Calculated properties

Q: What does evGW0@r2SCAN give for ordered Ga0.5Al0.5P0.25As0.75 in Amm2, no. 38?
A: The calculated minimum direct band gap is 2.074 eV.

Q: What does LDA give for HfOSe in P4/nmm, no. 129 (-2.25% isotropic strain within the (110) plane)?
A: The calculated minimum direct band gap is 0.652 eV.

Q: What does SCAN give for InGa4AlP6 in P3m1, no. 156?
A: The calculated minimum direct band gap is 1.315 eV.

Q: What does HSE06 give for TlZnCdBO3Cl2 in R3 (at 0.5 GPa)?
A: The calculated minimum direct band gap is 5.394 eV.

Q: What does r2SCAN+rVV10 give for Zn4STe3 in R3m?
A: The calculated minimum direct band gap is 0.885 eV.

Q: What does r²SCAN give for NaScAs2O7 in C2, no. 5 (+2% (001) biaxial strain, out-of-plane dimension fixed)?
A: The calculated minimum direct band gap is 4.338 eV.

Task: estimate the HSE12s result for Tl2LiIrCl6 in I4/m, no. 87.
Answer: calculated minimum direct band gap 3.196 eV, reciprocal of the direction-averaged inverse hole effective mass 1.433 mₑ, modulus of rigidity (Hill average) 7.03 GPa, aggregate Young's modulus Y (VRH) 19.32 GPa, elastic constant C11 46.93 GPa and elastic constant C12 14.81 GPa

Measurements on MgTe (P63mc) find a band gap of 3.49 eV (β, wurtzite, direct).
Q: What does r²SCAN give for wurtzite MgTe?
A: The calculated minimum direct band gap is 3.158 eV.

Q: What does HSE06 give for AuCuIn2Se4 in I-4, no. 82?
A: The calculated minimum direct band gap is 0.438 eV.

Task: estimate the PBEsol result for MgHgSi2P4 in I-4.
Answer: calculated minimum direct band gap 1.459 eV

Q: What does WC give for GeIn2Te4 in I-4?
A: The calculated minimum direct band gap is 1.128 eV.

Task: estimate the rSCAN result for rock-salt CaTe in Fm-3m (+4.5% biaxial strain in the (110) plane, other dimensions held).
Answer: calculated minimum direct band gap 2.880 eV

In the lab, unstrained Ag3AuSe2 (I4132) shows a band gap of 0.9 eV (powder, diffuse reflectance).
Q: What does HSE06 give for Ag3AuSe2 in R-3c, no. 167 (constrained to the Na3AuSe2 lattice)?
A: The calculated minimum direct band gap is 1.853 eV.

Experiment gives unstrained ZnO (zinc blende, F-43m) a band gap of 3.27 eV.
Q: What does HSE12 give for B3 ZnO (+3.38% [001]/[110] shear strain)?
A: The calculated minimum direct band gap is 2.837 eV.

Task: estimate the PBEsol result for Ca9Te2SeC9 in P-62m, no. 189.
Answer: calculated minimum direct band gap 1.178 eV

Q: What does HSE06 give for PtSCl2 in P-1, no. 2 (-2.4% isotropic strain within the (100) plane)?
A: The calculated minimum direct band gap is 2.950 eV.

In experiments on In0.5Ga0.5N (alloy, wurtzite, P63mc), the band gap is 1.75 eV (film, 295 K, optical absorption).
Task: estimate the r²SCAN result for ordered In0.5Ga0.5N in P-4m2, no. 115 (pressurized to 10 GPa).
Answer: calculated minimum direct band gap 0.871 eV

Q: What does RS-DDH give for ordered Ga0.2Al0.8N in I-4, no. 82 (pressurized to 10 GPa)?
A: The calculated minimum direct band gap is 5.425 eV.

Task: estimate the HSE06 result for K4IBrCl2F4 in Amm2, no. 38 (-4.5% isotropic strain within the (001) plane).
Answer: calculated minimum direct band gap 3.252 eV

In the lab, Na0.5Bi0.5TiO3 (alloy, R3c) shows an optical gap of 3.03 eV (ceramic, UV-visible).
Task: estimate the r²SCAN result for NaTi2BiO6 in R3, no. 146.
Answer: calculated minimum direct band gap 3.189 eV

Q: What does HSE06 give for CdZn5S4Se2 in P3m1, no. 156 (+2.25% [11-20]/[1-100] shear strain)?
A: The calculated minimum direct band gap is 1.781 eV, the energy relative to the unstrained structure is 0.975 meV per atom and the tangential stress is 0.635 GPa.

Measurements on MgGeO3 (Pbca) find an optical gap of 5.68 eV (polycrystal, 295 K, diffuse reflectance).
Q: What does HSEsol give for MgGeO3 in R32, no. 155?
A: The calculated minimum direct band gap is 4.930 eV.

Q: What does B3PW91 give for ZrNAt in Pmmn?
A: The calculated minimum direct band gap is 1.971 eV.

As measured, unstrained BeTe (zinc blende, F-43m) has a smallest direct gap of 4.1 eV (300 K, optical reflection).
Task: estimate the HSE06 result for zinc-blende BeTe (-0.75% uniaxial deformation along [110]).
Answer: calculated minimum direct band gap 4.393 eV, energy relative to the unstrained structure 0.470 meV per atom and stress along the uniaxial loading direction (positive for tension) -0.845 GPa

Task: estimate the r²SCAN result for AuNCO in R-3, no. 148 (pressurized to 4 GPa).
Answer: calculated minimum direct band gap 2.082 eV

Task: estimate the DD-RSH-CAM result for K2AgOBr in P4/mmm, no. 123.
Answer: calculated minimum direct band gap 5.517 eV

Task: estimate the M05 result for Sr2CaTe3 in P-3m1.
Answer: calculated minimum direct band gap 4.168 eV

Task: estimate the PBEsol result for KLuO2 in P63/mmc (on the lattice of KYO2).
Answer: calculated minimum direct band gap 3.364 eV